Simulation summary

ScNiCuSn (space group F-43m) | r2SCAN | theoretical E$_{gap}$: 0.00 eV
TiCu$_{2}$ (10-10) surface (space group No. 194), slab thickness = 12.5 Å | HSE12 | theoretical E$_{gap}$: 0.00 eV
TaTe$_{2}$Cl$_{2}$ (space group No. 12) | HSE06 | theoretical E$_{gap}$: 0.56 eV
NbAs (niobium arsenide) (space group No. 109), +1.2% equibiaxial strain in (100) | HSE06 | theoretical E$_{gap}$: 0.00 eV [observed: unstrained NbAs (I41md): band gap 0 eV (a metal, no gap)]
ordered GaP$_{0.2}$As$_{0.8}$ (space group No. 44), +3% equibiaxial strain in (001) | r2SCAN | theoretical E$_{gap}$: 0.73 eV [observed: unstrained GaP0.2As0.8 (alloy, F-43m): band gap 1.65 eV (300 K, direct, electroreflectance)]
TeOI$_{2}$ (space group No. 14), at p = 1 GPa | HSE06+D3(BJ) | theoretical E$_{gap}$: 1.31 eV
Ru$_{3}$B (space group No. 182) | r2SCAN | theoretical E$_{gap}$: 0.00 eV
K2PdPo2 (space group Immm) | HSE06 | theoretical E$_{gap}$: 0.27 eV
CoNi$_{3}$ (space group No. 139) | PBEsol+DMFT | theoretical E$_{gap}$: 0.00 eV
Fr$_{2}$AgAlCl$_{6}$ (space group No. 225) | HSE06 | theoretical E$_{gap}$: 3.74 eV
UPdCu$_{4}$ (space group No. 216) | LDA (remark: doubtful: the gap is so narrow that the bands may be crossed or inverted) | theoretical E$_{gap}$: 0.14 eV
Na2CoPt2O6 (space group C2/m) | HSE06 | theoretical E$_{gap}$: 3.11 eV